Computed values

With r²SCAN, we obtain for Ti2GeSi3 (Pmmn) an electron–phonon coupling constant λ of 0.17, a proportion of the total e-ph coupling strength λ carried by the three lowest-lying branches of 11 %, a SC transition temperature (Tc) of 0.00 K, a Tc^aniso of 0.00 K, an electronic heat capacity coefficient renormalised by electron-phonon coupling of 3.7 mJ/(K² mol of formula units) and a N_↑(EF) + N_↓(EF) of 0.22 per eV per atom.

Calculations on orthorhombic Fe4Y3Si6 (Cmmm) with r²SCAN yield a maximum local moment m_max of 2.62 μB, a Js of 0.00 T, an absolute spin polarisation at the Fermi level of 0.00 % and an energy change from FM to the most stable non-FM ordering of -6 meV per magnetic atom.

With r²SCAN+rVV10, we obtain for Y6Sb3As2Se (C2/m) a CIE 1976 lightness of 67, a CIELAB a* of 1, a b* (CIELAB color) of 2 and a C*ab of 2.

Calculations on As10Se76S14 glass with r²SCAN+rVV10 (remark: a learned potential made the glass; this method failed its lab check; its conductivities tend to be low) yield a thermal conductivity at 600 K from Allen-Feldman theory of 0.129 W/m·K.

With r²SCAN, we obtain for triclinic Mo2ZnO5 (P-1) a cell volume per atom of 11.4 A^3/atom.

Calculations on Ba5Zn2(BO3)4F2 (C2/c) with r²SCAN yield a mh* along b of 17 mₑ and a hole effective mass mh* at 6° from the (001) normal of 23 mₑ.

Calculations on CaZn2 (Imma) with DFT-LDA yield a heat of formation of -0.32 eV per atom. In experiments on it, the formation enthalpy is -22.5 kcal/mol (298 K).

Calculations on tetragonal Au2MnMg (P4/mmm) with r²SCAN yield an absolute local spin moment on Mn including SOC of 4.20 μB.

Calculations on monoclinic SmLa2Cs3S6 (C2/m) with r²SCAN+rVV10 yield a VB1–VB2 splitting of 0.00 eV.

Calculations on pyrite-type CdSe2 (Pa-3) with r²SCAN+rVV10 yield a D_calc of 6.14 g cm⁻³, a decomposition energy (negative if stable) of 18 meV/atom and a cohesive energy Ec of 2.71 eV per atom.

With DD-RSH-CAM, we obtain for a Br_S center in trigonal Li4P2S6 (P-3m1) (site multiplicity 6, Wyckoff letter i, coordinates 0.23, 0.77, 0.24) a transition level ε(+/0) measured from the VBM of 2.39 eV, a transition level ε(+/0) measured down from the CBM of 2.03 eV, a transition level ε(0/-) measured from the VBM of 2.63 eV and a transition level ε(0/-) measured down from the CBM of 1.80 eV.

With r²SCAN, we obtain for hexagonal TiZrCS (P63mc) a theoretical band gap of 0.00 eV.

Calculations on N on O's site next to interstitial H in HfSiO4 (I41/amd) with PBE0 yield a transition level ε(2+/0) measured from the VBM of 1.55 eV.

Calculations on rhombohedral B6P (R-3m) with r²SCAN yield an ε∞ of 7.29, an ionic permittivity of 0.27, a refractive index of 2.70, a birefringence of 0.005, a below-bandgap Fresnel reflectance of 0.211 and a clamped-ion polarisability of 9.87 Å³ per formula unit. Experimentally, it has a refractive index of 2.8 (at 589 nm, in the basal plane, 300 K).

With r²SCAN+rVV10, we obtain for trigonal Ti8MgS16 (P-3m1) a theoretical band gap of 0.00 eV.

Calculations on orthorhombic V4Mn3Ni3O16 (C2221) with r²SCAN+U (remark: the magnetic order is undecided) yield a net magnetic moment μ of 0.42 Bohr magnetons per atom.

Calculations on monoclinic NiSi2P3 (Cc) with MACE-MPA-0 (machine-learned potential) yield a Voigt–Reuss–Hill shear modulus of 37.15 GPa, a polycrystalline Young's modulus (Hill) of 98.98 GPa, a largest normal-mode wavenumber at the simulation cell's Brillouin-zone center of 384.0 1/cm, an energy difference ΔE with respect to the Imm2 ordered configuration of 0.218 meV/atom, a Poisson's ratio from the Hill-averaged bulk and shear moduli of 0.332 and a polycrystalline longitudinal sound velocity of 6.647 km/s.

With r²SCAN, we obtain for C14 TiCr2 (P63/mmc) (-2.25% biaxial strain in the (10-10) plane) (remark: doubtful) an energy relative to the unstrained structure of 14.99 meV/atom.

Calculations on tetragonal Ru4Nb5Si4 (I4/m) with r²SCAN yield a Ru-site Vzz of 3.64 ×10²¹ V/m², a ηQ(Ru) of 0.30, a Ru quadrupolar coupling magnitude of 40.5 MHz, a highest nuclear quadrupole resonance frequency of ruthenium of 11.9 MHz, a Si-site Vzz of 1.30 ×10²¹ V/m² and a ηQ(Si) of 0.21.

With r²SCAN+rVV10, we obtain for NaInTeS (Cc) an E_above_hull of 50 meV/atom, a cohesive energy Ec of 3.22 eV per atom, a D_calc of 4.11 g cm⁻³ and a formation enthalpy with spin-orbit coupling of -0.873 eV per atom.

With SCAN+rVV10, we obtain for a cubic RhFe2Ti(110) slab (F-43m) (slab thickness = 6.2 Å) (remark: doubtful) a theoretical band gap of 0.00 eV.

With GGA-PBEsol, we obtain for hexagonal Au4SrBa (P6/mmm) a cell volume per atom of 25.8 A^3/atom.

Calculations on tetragonal ZnHfSc2N (P4/mmm) with GGA-PBEsol yield an electronic DOS in a window of about ±0.2 eV centered on the Fermi energy of 0.365 states/eV per atom, a Voigt–Reuss–Hill shear modulus of 98.31 GPa, a polycrystalline Young's modulus (Hill) of 236.2 GPa, an elastic stiffness coefficient c11 of 265.7 GPa, an elastic stiffness coefficient c12 of 48.86 GPa and an elastic stiffness coefficient c13 of 59.49 GPa.

Calculations on orthorhombic Hf2Se3S (Pmn21) (T = 300 K) with r²SCAN+rVV10 yield a median group velocity vg of the heat carriers in the most thermally resistive direction of 1.2 km/s and a κ-weighted median phonon lifetime for transport along the least conductive direction of 72 ps.

With r²SCAN+rVV10, we obtain for monoclinic NbAgBaSe4 (P21/m) (remark: has imaginary modes; without LO-TO splitting) an ω_max(Γ) of 335 1/cm.

Calculations on tetragonal Ag2SrS2 (I41/amd) with r²SCAN yield an E_above_hull of 5 meV/atom, a cohesive energy Ec of 3.74 eV per atom and a D_calc of 5.11 g cm⁻³.

With r²SCAN, we obtain for orthorhombic Ga2ZnLa (Pnma) an occupation n_5d per La atom of 2.2, a band center ε_5d − EF of occupied La states of -2.01 eV, an occupation n_4f per La atom of 0.1, a band center ε_4f − EF of occupied La states of -1.45 eV, an occupation n_3d per Zn atom of 9.9 and a band center ε_3d − EF of occupied Zn states of -7.36 eV.

With PBE0, we obtain for rhombohedral BiAgP2Se6 (R-3) a cell volume per atom of 29.1 A^3/atom. Measurements on BiAgP2Se6 (R-3) find a volume of 25.30 Å³/atom (293 K, diffraction).

Calculations on conduction electrons in stannite GaZn2CuSe4 with r²SCAN+SOC yield a peak relaxation-time-normalized power factor at 300 K of 1.3 ×10¹⁰ W/(m K² s), a peak relaxation-time-normalized power factor at 600 K of 3.5 ×10¹⁰ W/(m K² s) and a peak relaxation-time-normalized power factor at 900 K of 6.3 ×10¹⁰ W/(m K² s).

With DFT-LDA, we obtain for BaSrAu4Sn4 (P4mm) (remark: doubtful: it includes the strain energy of another functional's geometry) a heat of formation of -0.65 eV per atom.

With HSE, we obtain for an orthorhombic AlScSr2Se5(100) slab (Cmc21) (AlScSr2Se5 termination above AlScSr2Se5, from the bulk band edges) a surface electron affinity (EA) of 3.06 eV.

With HSE, we obtain for Gd3Sc5O12 (Ia-3d) a theoretical smallest valence-to-conduction band separation at the same k-point of 5.57 eV.